Calculated properties

| Crystal | Symmetry | Case | Functional | Remark | Result | measured |
|---|---|---|---|---|---|---|
| tetragonal H2Ti | - | - | r²SCAN | - | atomic volume 7.1 Å^3/atom | volume 7.25 Å³/atom (diffraction) |
| Cs2TlScCl6 | Fm-3m | - | r²SCAN | - | D_calc 3.57 g/cm^3; ΔE vs. competing phases 9 meV per atom; cohesive energy per atom 3.71 eV per atom | - |
| rhombohedral O6Pb2ScTa | - | - | r²SCAN+rVV10 | - | enthalpy of formation -2.65 eV per atom | - |
| CsF2N2Re | #15 | (001) surface plane, t_film = 6.1 Å | GGA-PBE | doubtful: it includes the strain energy of another functional's geometry | surface formation energy 0.07 J/m2 | - |
| SeSn | #40 | - | r²SCAN+rVV10 | - | calculated band-gap energy 0.44 eV | SeSn (Pnma): band gap 0.9 eV (approximate) |
| I-Cu2S4W | - | - | r²SCAN+rVV10 | - | D_calc 4.96 g/cm^3; ΔE vs. competing phases 39 meV per atom; cohesive energy per atom 4.66 eV per atom | - |
| MoSi2-type Al2Os | - | - | r²SCAN+rVV10 | - | D_calc 9.85 g/cm^3; ΔE vs. competing phases -98 meV per atom; cohesive energy per atom 5.97 eV per atom | - |
| fluorite-type H2La | #225 | (110) surface plane, t_film = 4.0 Å | GGA-PBEsol | - | surface formation energy 0.93 J/m2 | - |
| Ca(ClO2)2 | Ccce | - | r²SCAN, of the electrons alone, at long wavelengths | - | linear birefringence 0.090; refractive index (RI) 1.750 | - |
| PtSeTe | #164 | - | r²SCAN | - | electrical resistivity at 300 K 110.1 micro-ohm cm | - |
| fcc Ca | Fm-3m | +2% biaxial strain in the (111) plane | GGA-PBE | - | total energy per atom referenced to zero strain 4.444 meV per atom; ⟨σ_∥⟩ (tension positive) 0.933 GPa | - |
| BCY | #63 | - | r²SCAN | - | atomic volume 13.0 Å^3/atom | - |
| Hf2Si3Ti | #164 | - | r²SCAN | - | calculated band-gap energy 0.00 eV | - |
| LuIr3Be2 | P6/mmm | - | r²SCAN | - | D_calc 15.12 g/cm^3; cohesive energy per atom 6.24 eV per atom; total density of states (TDOS) at E_F 0.53 per eV per atom | - |
| Co6Fe3O16Si3 | #5 | - | r²SCAN | - | ΔE vs. competing phases 49 meV per atom | - |
| Rb2CaF4 | I4/mmm | - | r²SCAN | - | D_calc 3.48 g/cm^3; ΔE vs. competing phases 6 meV per atom; cohesive energy per atom 4.49 eV per atom | - |
| fcc La | Fm-3m | -2% biaxial strain in the (001) plane | GGA-PBE | - | N(E) within ~0.2 eV of E_F 1.905 states/eV per atom; mean Fermi speed 4.155 10⁵ m/s; polarization-averaged intraband plasma energy 5.467 eV; ω_p (basal plane) 5.456 eV; ħω_p,c 5.490 eV; direction-averaged ρλ 7.624 10⁻¹⁶ Ω m² | - |
| V2CrBC2 | Cmcm | - | r²SCAN | - | atomic volume 9.0 Å^3/atom | - |
| B2 AgMg | - | - | GGA-PBEsol | - | atomic volume 17.7 Å^3/atom | volume 16.85 Å³/atom (diffraction) |
| Cs2Mo3O9(SeO3) | P63 | - | r²SCAN | - | atomic volume 16.2 Å^3/atom | - |
| AuIn2 | #225 | +1% strain along [001], no Poisson relaxation | PBE+D3(BJ) | - | N(E) within ~0.2 eV of E_F 0.349 states/eV per atom; mean Fermi speed 11.45 10⁵ m/s; total energy per atom referenced to zero strain 0.486 meV per atom; uniaxial tensile stress (negative in compression) 0.820 GPa | - |
| B2Pu3 | #38 | - | GGA-PBE | - | maximum local magnetic moment 4.77 μ_B; magnetic polarization J 0.00 T; absolute value of the spin polarization at E_F 0.0 %; energy of the lowest non-ferromagnetic order relative to the ferromagnetic state -186 meV per magnetic atom | - |
| AuCaZn | #62 | - | r²SCAN+rVV10 | - | energy width of the hyperbolic regime 0.00 eV; chroma 7; color coordinate L* 80; CIE a* -2; color coordinate b* -7; lowest of the three principal plasma energies 4.28 eV | - |
| CuNiO2 | I41/amd | - | r²SCAN | - | D_calc 6.77 g/cm^3; cohesive energy per atom 4.50 eV per atom | - |
| Ni3Cu | Pm-3m | - | r²SCAN | - | D_calc 9.30 g/cm^3; ΔE vs. competing phases 54 meV per atom; cohesive energy per atom 4.41 eV per atom; total density of states (TDOS) at E_F 0.83 per eV per atom | - |
| BaBr6ScTl | #7 | - | HSE | - | calculated minimum direct energy gap 4.11 eV | - |
| D8m Si3W5 | - | (211) surface plane | r²SCAN | - | surface formation energy 2.45 J/m2 | - |
| Ba2MnReO6 | Fm-3m | - | r²SCAN | - | D_calc 7.47 g/cm^3; ΔE vs. competing phases -27 meV per atom; cohesive energy per atom 5.70 eV per atom; total density of states (TDOS) at E_F 0.31 per eV per atom | - |
| BiO6Sr2Ta | #148 | +2% (0001) biaxial strain | GGA-PBEsol | - | average high-frequency dielectric constant 5.603; static refractive index n(0) averaged over directions 2.367; birefringence (n_e − n_o) -0.070 | - |
| Mg3N3Sm | #160 | - | r²SCAN | - | D_calc 4.49 g/cm^3; ΔE vs. competing phases 183 meV per atom | - |
| Cs2HgCdF6 | Fm-3m | - | PBE0 | - | enthalpy of formation -2.33 eV per atom | - |
| Sb2Se3 | #164 | - | HSE | - | magnetic moment 0.00 Bohr magnetons per atom | - |